Calculated properties

Calculations on the (110) surface of NiPtCo4 (Pmm2) (6.2-Å-thick slab) with PBEsol+DMFT yield a γ of 124.86 mJ/(mol K²).

With PBEsol+DMFT, we obtain for TaCo2Ga (Fm-3m) (-2.4% biaxial strain in the (001) plane) a γ of 24.240 mJ/(mol K²).

With PBEsol+DMFT, we obtain for Al3Mo2 (I4/mmm) (at 6 GPa) a γ of 6.665 mJ/(mol K²).

Calculations on trimanganese silicide (Mn3Si) (Pm-3n) (at 8 GPa) with PBEsol+DMFT yield a γ of 30.104 mJ/(mol K²). Experimentally, Mn3Si (Fm-3m) has a Sommerfeld coefficient of 68.8 mJ/(mol K²) (roughly, at low temperatures, from the heat capacity, on a polycrystal).

With PBEsol+DMFT, we obtain for Pd6NiAg (P4/mmm) (-0.5% uniaxial strain along [001]) a γ of 25.888 mJ/(mol K²).

With PBEsol+DMFT, we obtain for Ir2Cr (I4/mmm) a γ of 7.911 mJ/(mol K²).

With PBEsol+DMFT, we obtain for Ca2Rh (I4/mcm) a γ of 4.164 mJ/(mol K²).

Calculations on CdZnPtRh (Pmmm) with PBEsol+DMFT yield a γ of 2.552 mJ/(mol K²).

Calculations on Co2LuAs2 (I4/mmm) with PBEsol+DMFT yield a γ of 31.690 mJ/(mol K²).

With PBEsol+DMFT, we obtain for AuTiZr2 (P4/mmm) a γ of 9.840 mJ/(mol K²).

Calculations on BiTi (P63/mmc) (input structure in space group P63/mmc) with PBEsol+DMFT yield a γ of 5.084 mJ/(mol K²).

Calculations on PdCo2Si2 (P3m1) (in the Co2NiSi2 lattice) with PBEsol+DMFT yield a γ of 29.125 mJ/(mol K²).

Calculations on CuCo2Ru2 (I4mm) with PBEsol+DMFT yield a γ of 23.255 mJ/(mol K²).

Calculations on the (10-10) surface of Sc6MoAs2 (P-62m) (6.3 Å film) with PBEsol+DMFT yield a γ of 9.900 mJ/(mol K²).

Calculations on PtPdCr6N2 (Fm-3m) with PBEsol+DMFT yield a γ of 72.55 mJ/(mol K²).

With PBEsol+DMFT, we obtain for Co2GaGe (Fm-3m) a γ of 27.236 mJ/(mol K²).

With PBEsol+DMFT, we obtain for NiAgP (F-43m) a γ of 6.315 mJ/(mol K²).

Calculations on Ni2Pt4ZrHf (I4/mmm) with PBEsol+DMFT yield a γ of 4.856 mJ/(mol K²).

Calculations on TiBrClI (P21/m) with PBEsol+DMFT yield a γ of 17.356 mJ/(mol K²).

With PBEsol+DMFT, we obtain for NiTa2S4 (P-3m1) a γ of 21.826 mJ/(mol K²).

Calculations on AuPdVTa5 (Pm) (2/2 superlattice) with PBEsol+DMFT yield a γ of 43.584 mJ/(mol K²).

With PBEsol+DMFT, we obtain for PdNi5Ti2 (I4/mmm) a γ of 7.136 mJ/(mol K²).

With PBEsol+DMFT, we obtain for Ti4GeB2P (P-6m2) a γ of 9.432 mJ/(mol K²).

With PBEsol+DMFT, we obtain for Ti2Mn2Ni2GaAl (P-4m2) a γ of 4.560 mJ/(mol K²).

Calculations on V2HfN2 (Immm) with PBEsol+DMFT yield a γ of 10.035 mJ/(mol K²).

With PBEsol+DMFT, we obtain for titanium(III) oxide (Ti2O3) (Ia-3) a γ of 42.855 mJ/(mol K²).

Calculations on Al3Ru4Mo (P4/mmm) with PBEsol+DMFT yield a γ of 7.168 mJ/(mol K²).

With PBEsol+DMFT, we obtain for ZnNiIrY2 (Imm2) a γ of 7.225 mJ/(mol K²).

Calculations on MoReTaZrS8 (Pmm2) with PBEsol+DMFT yield a γ of 9.13 mJ/(mol K²).

Calculations on a thin film exposing the (001) face of Al3Fe4 (parent-cubic {100} orientation, with a thickness of about 10 Å) with PBEsol+DMFT yield a γ of 158.20 mJ/(mol K²).

With PBEsol+DMFT, we obtain for NiAs-type niobium monosulfide (NbS) a γ of 3.528 mJ/(mol K²).

With PBEsol+DMFT, we obtain for WCo8 (I4/mmm) a γ of 80.055 mJ/(mol K²).